DFT results

With DFT (PBE), we obtain for SnSiO4 (I4_1/amd) an atomic volume of 11.0 A^3/atom.
With HSE06 hybrid DFT, we obtain for K2AlF5 (P4/mmm) a calculated direct band gap of 8.82 eV.
With r2SCAN meta-GGA, we obtain for 3R-niobium disulfide a theoretical density of 4.20 g/cm3, an E_compound − E_competing phases of -22 meV/atom, a cohesive energy of the solid of 5.33 eV atom⁻¹ and a DOS at the Fermi level of 0.53 per eV per atom. When it is measured, the density is 4.4 g/cm³ (rhombohedral, 298 K). When NbS2 (phase not stated) is measured, the cohesive energy is 5.68 eV per atom.
Calculations on KCu3S2 (C2/m) with r2SCAN meta-GGA yield a static dielectric constant of 10.7.
Calculations on BaYFe3O7 (P312) with r2SCAN meta-GGA yield an atomic volume of 14.5 A^3/atom.
With r2SCAN+rVV10, we obtain for K3SrB5O10 (P-1) a magnetic moment of 0.00 μB/atom.
Calculations on LiNbO3-type zinc metastannate (R3c) with DFT (PBEsol) (remark: doubtful) yield a static dielectric constant of 16.1.
Calculations on cubic chromium nitride with DFT (PBE) (remark: not the ground state) yield an a-axis lattice constant of 4.151 Å, a theoretical density of 6.128 g/cm3, a mean nearest-neighbour distance of 2.076 Å, a shortest N nearest-neighbour distance of 2.076 Å and a longest N bond length in the first coordination shell of 2.076 Å. Experiment gives CrN (Fm-3m) a = 4.14 Å (cubic B1 rocksalt, paramagnetic, 300 K) and a density of 6.12 g/cm³ (fcc).
With MACE-MPA-0+D3(BJ) (machine-learned potential), we obtain for InGa5P3As3 (Pm) a min. optical phonon freq. at Γ (imag. as negative) of 52.44 cm^-1.
Calculations on Zn2SSe (P3m1) with SevenNet-0 (machine-learned potential) yield a min. optical phonon freq. at Γ (imag. as negative) of 67.56 cm^-1.
With r2SCAN+rVV10, we obtain for KMgHF2 (Pmma) a formation energy per atom of -2.53 eV atom⁻¹.
Calculations on cadmium thioaluminate (C2) with SevenNet-0 (machine-learned potential) yield an atomic volume of 23.4 A^3/atom. As measured, CdAl2S4 (I-4) has a volume of 22.82 Å³/atom (diffraction).
Calculations on NaBiO2 (C2/c) with r2SCAN meta-GGA yield an atomic volume of 15.5 A^3/atom. Measurements on NaBiO2 (C2/c) find a volume of 15.60 Å³/atom (diffraction).
With DFT (PBEsol), we obtain for AlB2-type yttrium diboride a near-Fermi-level density of states (DOS, window half-width ≈ 0.2 eV) of 0.330 states/eV per atom, a Fermi velocity averaged over the Fermi surface of 6.010 10⁵ m/s, a polycrystalline Young's modulus (Hill) of 368.1 GPa, a C11 of 381.6 GPa, a C12 of 47.52 GPa and a C13 of 87.26 GPa.
Calculations on Rb3Na5Ti4O12 (Cm) with r2SCAN+rVV10 yield a formation energy per atom of -2.69 eV atom⁻¹.
Calculations on GeSb2Se4 (R3m) with rev-vdW-DF2 (remark: doubtful: the gap is so narrow that the bands may be inverted) yield an electron band mass of 0.15 m₀.
Calculations on Na2O (Fm-3m) (-3% uniaxial strain along [001], other dimensions held) with GW (G0W0@PBE) yield a calculated band gap of 3.81 eV.
Calculations on a sheet of BiSbTe3 (P21/m) (1 layer) with DFT-LDA yield an energy of cleavage of 0.29 J/m².
Calculations on NaAsCO (R3m) with DFT (PBE) (remark: doubtful: it relaxed to a cell whose proportions differ from the given one's by over 8%) yield an atomic volume of 33.0 A^3/atom.
Calculations on LiIO3 (P63) with r2SCAN+rVV10 yield a magnetic moment of 0.00 μB/atom.
Calculations on an As_S center in marcasite iron(II) disulfide (sublattice concentration 1/16) with DFT-LDA (remark: doubtful: the moment doesn't fit the electron count, so bands are partly filled on this k-mesh) yield a net spin magnetic moment per cell of 0.567 Bohr magnetons and a largest atomic spin magnetic moment of 0.116 Bohr magnetons.
Calculations on BiAlTe (R-3m) with optB86b-vdW yield an atomic volume of 33.4 A^3/atom.
With DFT-LDA, we obtain for WMoN2 (Pmm2) a near-Fermi-level density of states (DOS, window half-width ≈ 0.2 eV) of 0.509 states/eV per atom, a Fermi velocity averaged over the Fermi surface of 5.599 10⁵ m/s, a free-carrier plasma energy averaged over all directions of 7.078 eV and a direction-averaged ρλ of 6.174 10⁻¹⁶ Ω m².
Calculations on Ba2Mg(BO3)2 (R-3m) with DD-r2SCANH with spin-orbit coupling yield an energy by which the lowest direct gap exceeds the band gap with the DD-r2SCANH functional of 0.06 eV.
Calculations on a 2D sheet of α-mercurous molybdate (1 ML) with r2SCAN+rVV10 yield an energy of cleavage of 0.66 J/m².
Calculations on Te2SeO7 (P-1) with r2SCAN+D4 yield a lowest optical phonon frequency at Γ of 62 cm^-1, a top of the phonon spectrum at Γ with the LO–TO correction applied of 1019 cm^-1 and a lowest principal value of static εr of 7.31.
Calculations on layered perovskite Sr2MoO4 (I4/mmm) (double counting: following, kelvin: 600) with PBEsol+DMFT at 600 K yield a magnetic-ion contribution to the states at the poorer edge of the DMFT gap (0 if there is no gap or a wide band sets it) of 0.0 %.
With GLLB-SC, we obtain for half-Heusler lithium zinc nitride (biaxially strained by +3% in the (111) plane, cell otherwise fixed) a calculated min. direct gap of 1.063 eV. When unstrained LiZnN (F-43m) is measured, the band gap is 1.91 eV (at an unstated temperature).
Calculations on CaTaVO6 (Cm) with r2SCAN meta-GGA yield an optical permittivity ε_opt of 4.33.
Calculations on Mn3O2Cl2 (R-3m) with r2SCAN+rVV10 yield a maximum magnetic moment on an individual atom of 4.20 Bohr magnetons, a saturation magnetisation μ_0M_s of 0.00 T and an E(lowest non-FM order) − E(FM) of -90.2 meV per magnetic atom.
Calculations on NaLi5Sn2 (R3m) with r2SCAN meta-GGA yield an atomic volume of 19.5 A^3/atom.
With r2SCAN+rVV10, we obtain for LiSc(SO4)2 (R3) a lowest optical phonon frequency at Γ of 65 cm^-1 and a top of the phonon spectrum at Γ with the LO–TO correction applied of 1374 cm^-1.